Calculated properties

Compound, Space group, Case, Functional, Remark, Result, observed
Zr2V3Ge4, P21/c, -, r²SCAN, -, field gradient Vzz (Zr) -1.62 ×10²¹ V/m²; field gradient's asymmetry (Zr) 0.86; quadrupole coupling size (Zr) 6.90 MHz; highest NQR line (Zr) 1.87 MHz, -
Nb-Ta compound Nb2Ta, C2/m, under uniaxial strain of +1% in the [100] direction, GGA-PBEsol, doubtful: it relaxed to a cell whose proportions differ from the given one's by over 8%, "density of states within about 0.2 eV of the Fermi level 1.420 states/eV per atom; mean Fermi velocity 4.689 10⁵ m/s; energy relative to the unstrained cell 0.773 meV/atom; uniaxial stress, positive in tension 1.241 GPa", -
Sr-Zn-In compound SrZnIn3, Cmcm, -, r²SCAN, -, elastic constant (C44) 28.9 GPa; elastic constant (C55) 22.3 GPa; elastic constant (C66) 28.5 GPa, -
ordered BaZn2Al0.5Ga0.5Sn, Amm2, -, BEEF-vdW, -, calculated band gap 0.0 eV, -
strontium silver fluoride (SrAg6F8), R-3, -, PET-MAD-S 1.6 (machine-learned potential), -, formation energy -1.7 eV/atom, -
manganese carbide (Mn2C), Pbcn, (221) surface, r²SCAN, -, surface energy 2.0 J/m2, -
cesium zinc fluoride (Cs2ZnF5), P4/mmm, (001) plane strained biaxially by +2%, DFT-LDA, -, lowest optical phonon at the zone centre (negative if imaginary) 63.97 cm⁻¹, -
(110) manganese tungstate surface, P2/c, "O-terminated, with O beneath", r2SCAN+U, -, moment within spheres of topmost atoms (Mn) 4.07 μB, -
antiperovskite Mg3BiN, -, native Bi interstitial (Bi_i), r2SCAN with HSE06 band edges, further charges may be stable, transition level above valence band (+3/+1) 0.31 eV; transition level below conduction band (+3/+1) 0.96 eV, -
1T-MnSe2, P-3m1, -, r2SCAN+rVV10, -, states at the Fermi level 0.28 per eV per atom, -
luzonite-type In0.25Ga0.75N, -, -, r2SCAN+SOC, -, valence split off energy 0.023 eV; valence spin splitting 0.00 meV; conduction spin splitting 0.00 meV, -
Ga2Se2Te, I4_1md, -, HSE, -, volume 29 Å³/atom, volume 28.26 Å³/atom (diffraction)